Simulation summary

PBEsol predicts that BaTaNO2 (#99) (remark: doubtful) has a relative permittivity εr (electronic contribution, averaged over directions) of 6.502, a mean κ_lat (T = 300 K) of 11.61 W/m·K, a lattice contribution to the thermal conductivity normal to the c axis at 300 K of 13.24 W/m·K, a κL,c(300 K) of 8.356 W/m·K, an average κL at 300 K (isotopically pure) of 11.66 W/m·K and a n∞ (orientational average) of 2.550. ensemble Monte Carlo (on r²SCAN's valleys corrected by HSE06) predicts that CaBi2O6 (P-31m) (bands: hse06, direction: fastest, kelvin: 300, field: 300, length: 50) has a peak electron drift velocity of 1.78 10⁷ cm/s, an E-field to attain 90% of max. electron velocity of 290 kV/cm, an electron drift velocity at 300 kV/cm of 1.63 10⁷ cm/s, an average electron energy at 300 kV/cm of 0.143 eV, a transient electron drift velocity averaged over the initial 50 nm at 300 kV/cm of 1.59 10⁷ cm/s and a μe along the field (Monte Carlo) of 160 cm² V⁻¹ s⁻¹. r2SCAN gives a pair made of the H interstitial and the H interstitial in zinc telluride an association energy (isolated defects minus complex) for H_i (q = -1) + H_i (q = +1) -> (H_i-H_i) (q = 0) of 2.56 eV. r²SCAN+rVV10 predicts that Sn4Se3S2 (#12) has a stiffness coefficient c44 of 16.6 GPa, a stiffness coefficient c55 of 13.8 GPa, a stiffness coefficient c66 of 28.6 GPa, a stiffness coefficient c15 of -1.2 GPa, a stiffness coefficient c25 of -2.2 GPa and a stiffness coefficient c35 of 18.9 GPa. r2SCAN predicts that Ni6RhZn (#69) has a real permittivity ε′ at 633 nm of -13 and a dielectric loss factor ε″ at 633 nm wavelength of 22. HISS+SOC predicts that TlK4CuO2S (#123) has a lowest zone-center optical phonon frequency (negative if imaginary) of -70.55 1/cm. r2SCAN predicts that Sr2CoRhIn4 (#38) has a 3d orbital population per Co atom (occupied states) of 7.8, a mean energy of the filled cobalt 3d states measured from the Fermi level of -2.06 eV, a 4d orbital population per Rh atom (occupied states) of 8.6, a mean energy of the filled rhodium 4d states measured from the Fermi level of -1.94 eV, a 5s orbital population per In atom (occupied states) of 1.3 and a mean energy of the filled indium 5s states measured from the Fermi level of -5.55 eV. r²SCAN+U predicts that Rb7DyFe6O2(PO4)8 (P-1) (remark: 4f levels left out) has an energy above hull (E_hull) of 0.0 meV atom⁻¹, a crystal density of 3.81 g/cc and a total mag. moment w/o 4f contribution of 10.00 μB per formula unit. r2SCAN gives BaCaBe4N4 (#125) an E_f of -1.21 eV/atom. r2SCAN predicts that LaCu2GeSi (#107) has an incompressibility of 107 GPa. Measurements on ZnSe (F-43m) find a shear modulus of 29.1 GPa, a Young's modulus of 69 GPa, a Poisson's ratio of 0.29, a C11 of 81 GPa (cubic, 293 K) and a C12 of 48.8 GPa (298 K). revPBE+D3 predicts that zinc(II) selenide has an effective isotropic shear modulus μ of 26.7 GPa, a Young's modulus (isotropic average) of 70.4 GPa, an isotropic Poisson's ratio of 0.320, a C11 of 86.1 GPa, a C12 of 54.6 GPa and a C13 of 54.6 GPa. r2SCAN predicts that Sr2P2TeO9 (#2) (T = 300 K) has a κ_lat (a axis) of 1.3 W/m·K, a κph ∥ b of 1.6 W/m·K and a κ_lat (c axis) of 1.4 W/m·K. When FeBr2 (P-3m1) is measured, the ordered moment is 4.4 μB (CdI2 type, for Fe, extrapolated to 0 K). BLYP gives ferrous bromide (#164) (remark: it relaxed far from the starting structure) a spin magnetic moment of Fe of 3.49 μ_B. r2SCAN gives La4AlSn3 (#25) a stiffness coefficient c44 of 27.1 GPa, a stiffness coefficient c55 of 19.4 GPa and a stiffness coefficient c66 of 61.1 GPa. r2SCAN gives La6NiGe2S14 (P3) (at 300 K) an intragranular κ_lat along the a axis (grain size 100 nm) of 0.98 W/m·K, a lattice thermal conductivity along the b axis within a single 100 nm grain of 0.98 W/m·K and a c-axis lattice thermal conductivity of a single 100 nm grain of 1.3 W/m·K. r2SCAN gives VCrRh (#129) a resistivity × MFP, worst axis of 105 ×10⁻¹⁶ Ω m². r²SCAN+U gives BaNiCr2O8 (#148) a vibrational Helmholtz free energy at 50 K of 74 meV atom⁻¹, a vibrational Helmholtz free energy at 100 K of 72 meV atom⁻¹, a vibrational Helmholtz free energy at 200 K of 61 meV atom⁻¹, a vibrational Helmholtz free energy at 298 K of 43 meV atom⁻¹, a vibrational Helmholtz free energy at 600 K of -47 meV atom⁻¹ and a vibrational Helmholtz free energy at 1000 K of -219 meV atom⁻¹. r²SCAN+D4 gives AlGeTe (#166) an interlayer sliding barrier of 1.23 meV Å⁻². r2SCAN predicts that Y3ONTe2 (#62) has a single-axis rms displacement u_rms (Y, 0 K) of 0.039 Å, a single-axis rms displacement u_rms (O, 0 K) of 0.055 Å, a single-axis rms displacement u_rms (N, 0 K) of 0.055 Å and a single-axis rms displacement u_rms (Te, 0 K) of 0.039 Å. r2SCAN predicts that a (015) slab of Pd4Au (#71) has a work function of 5.23 eV. r2SCAN predicts that YMnB4 (Pbam) has a DOS at the Fermi level of 0.26 per eV per atom. HSE06 gives delafossite silver ferrite (#166) a maximum absolute site-projected moment within Fe spheres of 4.05 μ_B and a maximum absolute site-projected moment within O spheres of 0.28 μ_B. PBEsol0 gives PbHg2ZnTe4 (#160) (remark: doubtful: differences from other cells or methods may come from unequal k-meshes, smearings or other settings) a calculated VBM–CBM gap of 1.50 eV. r²SCAN+D4 gives a (001) slab of AgBi2F12 (#2) a surface energy of 0.13 J/m^2. PBEsol gives Ti4N3 (Cmmm) an ωln of 35.8 meV, a clean-limit London penetration depth of 57 nm, a coherence length ξ of the defect-free superconductor of 512 nm, a superconducting gap anisotropy on the Fermi surface of 92 % and a λ × mean-squared phonon energy of 839 meV². r2SCAN predicts that Pd2Bi (#63) has an average Pd Bader charge of -0.27 e and an average Bi Bader charge of 0.53 e. r2SCAN gives Ti3Rh2Au3 (#189) an Im ε_inter at ħω = 0.5 eV of 65, an Im ε_inter at ħω = 0.75 eV of 51, an Im ε_inter at ħω = 1 eV of 45, an Im ε_inter at ħω = 1.25 eV of 34, an Im ε_inter at ħω = 1.5 eV of 38 and an Im ε_inter at ħω = 2 eV of 21. r2SCAN gives Fe3Pd8 (I4/mmm) a magnetic moment of 1.10 μB/atom. HSE06+SOC predicts that holes in GeP7 (#14) has a maximum power factor per unit relaxation time (PF/τ) at 300 K of 4.1 ×10¹⁰ W/(m K² s), a maximum power factor per unit relaxation time (PF/τ) at 600 K of 11 ×10¹⁰ W/(m K² s) and a maximum power factor per unit relaxation time (PF/τ) at 900 K of 19 ×10¹⁰ W/(m K² s). r2SCAN gives Ce2PtGa (#38) an EFG tensor eigenvalue Vzz for Ga of -1.49 ×10²¹ V/m², a magnitude of CQ(Ga) of 6.17 MHz and a highest Ga NQR frequency of 3.14 MHz. r²SCAN+U predicts that green phase Er211 has a magnitude of CQ(Cu) of 71.7 MHz and a highest Cu NQR frequency of 35.9 MHz. r²SCAN+rVV10 gives Sn2TeS6 (#162) a B/G ratio of 1.73, a longitudinal sound velocity of 3.67 km s⁻¹, a transverse speed of sound of 2.10 km s⁻¹, an average sound velocity of 2.33 km s⁻¹, a Debye temperature θD of 241 K and a minimum lattice contribution to the thermal conductivity of 0.53 W/m·K.